Computed values

compound & space group & case & experimental value & theory & remark & result \\
\hline
zinc-blende AlP & F-43m & +2% uniaxial strain along [001], other dimensions held & - & GGA-PBE & - & hole effective mass (harmonic mean over directions) 0.341 m0; ΔE vs. the undeformed cell 3.169 meV per atom; uniaxial stress (tension positive) 2.476 GPa \\
TiRhPt2 & P4/mmm & - & - & r²SCAN, from the optical spectrum & - & free-carrier plasma energy 4.59 eV \\
cubic GaAs & - & - & - & HSE06 with spin-orbit coupling & - & difference between the direct and fundamental band gaps (HSE06+SOC) 0.00 eV; spin–orbit lowering of the HSE06 gap E_g 0.12 eV \\
Os & P63/mmc & biaxially strained by +0.8% in the (0001) plane & unstrained Os (P63/mmc): resistivity = 9.66 μΩ cm (273 K) & GGA-PBEsol & - & room-temperature resistivity 7.3 micro-ohm cm \\
vacancy-ordered double perovskite Cs2SnCl6 & Fm-3m & under 1.5 GPa & - & GLLB-SC & - & conduction-band effective mass 0.55 m0 \\
cubic BP & - & +1% [111] uniaxial strain & - & PET-OMAD-S (machine-learned potential) & - & ΔE vs. the undeformed cell 1.213 meV per atom; uniaxial stress (tension positive) 3.419 GPa \\
hexagonal Na3Bi & P63/mmc & - & formation enthalpy = -190.5 kJ/mol & r²SCAN+rVV10 & - & enthalpy of formation -0.49 eV/atom \\
WSiC2 & P3m1 & - & - & GGA-PBEsol & - & electronic density of states near the Fermi level (within about 0.2 eV) 0.267 states/eV per atom; Fermi-surface average of v_F 4.639 10⁵ m/s; Hill-averaged shear modulus G_H 111.2 GPa; Young's modulus E in the Hill approximation 288.1 GPa; single-crystal elastic constant C11 413.3 GPa; single-crystal elastic constant C12 137.1 GPa \\
zinc-blende AlSb & - & under 2 GPa & AlSb (F-43m) at ambient pressure: shear modulus = 31.9 GPa, Young's modulus = 83 GPa (polycrystal, 298 K), C11 = 89.4 GPa (300 K), C12 = 43.4 GPa (single crystal, 300 K), C44 = 41.6 GPa (300 K) & GGA-PBEsol & - & Hill-averaged shear modulus G_H 29.31 GPa; Young's modulus E in the Hill approximation 76.02 GPa; single-crystal elastic constant C11 88.89 GPa; single-crystal elastic constant C12 49.03 GPa; single-crystal elastic constant C44 37.97 GPa \\
NiCuAl2 & R3m & - & - & EAM (force field) & doubtful: it relaxed to a cell whose proportions differ from the given one's by over 8% & lowest zone-center optical phonon frequency (negative if imaginary) 83.61 1/cm \\
SiC & P-6m2 & - & SiC (24-layer polytype, R3m): volume = 10.37 Å³/atom (diffraction) & GGA-PBE & - & average volume per atom 9.1 Å³ per atom \\
TlSbTe2 & R-3m & temperature: 300 & - & PET-OMat, anharmonic (SCPH), on a structure that the potential relaxed and DFT didn't & - & static frequency of the softest supercell mode at room temperature from SCPH with an MLIP 16 1/cm; SCPH static frequency of the lowest cell-doubling phonon at room temperature with an MLIP 22 1/cm; static SCPH frequency of the lowest zone-center optical mode (when polar) at room temperature using an MLIP 36 1/cm; anharmonicity measure σ^A at room temperature (SCPH, MLIP) 0.40; MLIP-based SCPH lattice vibrational free energy at room temperature -96.3 meV per atom; dynamical stabilization temperature (SCPH, machine-learned potential) 0.0 K \\
anatase TiO2 & I41/amd & - & density = 3.84 g/cm³ (anatase, theoretical density), cohesive energy = 6.5625 eV per atom (anatase, 0 K) & r²SCAN & - & ρ 3.88 g/cm³; signed distance to the hull of all other phases (positive above) -151 meV per atom; E_coh 6.78 eV/atom \\
NbMn2Co4Ge & P4/mmm & transition: Curie & - & PBE linear response & - & paramagnetic Curie temperature θ_p from linear-response theory 801 K; linear-response magnon bandwidth W 679 meV; spin stiffness D from linear-response theory 444 meV Å² \\
CaB2O3F2 & P31m & - & - & r²SCAN & - & ρ 3.32 g/cm³; signed distance to the hull of all other phases (positive above) 58 meV per atom; E_coh 6.23 eV/atom \\
KNb4O6 & P4/mmm & - & volume = 12.86 Å³/atom (diffraction) & r²SCAN & - & average volume per atom 12.9 Å³ per atom \\